Computed values

compound  symmetry  case  theory  volume [Å³/atom]  experiment
tetragonal MnPd2Au  P4/mmm  -  DFT-r2SCAN  15.5  -
orthorhombic HfWN2  Pnma  -  DFT-r2SCAN  10.9  -
tetragonal CaCu2GaGe  I4mm  -  SG4  17.2  -
orthorhombic Ni2Te  Cmcm  -  DFT (LDA)  16.2  -
triclinic Cu7MgO8  P-1  -  r²SCAN+U+rVV10  9.8  -
orthorhombic Ba2Ge2Se5  Pnma  -  r²SCAN+rVV10  29.4  -
trigonal Ti4Ge2CN  P-3m1  -  DFT-r2SCAN  13.0  -
triclinic C8H12N4  P-1  +1.2% uniaxial strain parallel to [001]  PET-OMat-S+D3(BJ) (machine-learned potential)  9.3  unstrained C8H12N4 (P-1): volume = 9.86 Å³/atom (183 K, diffraction)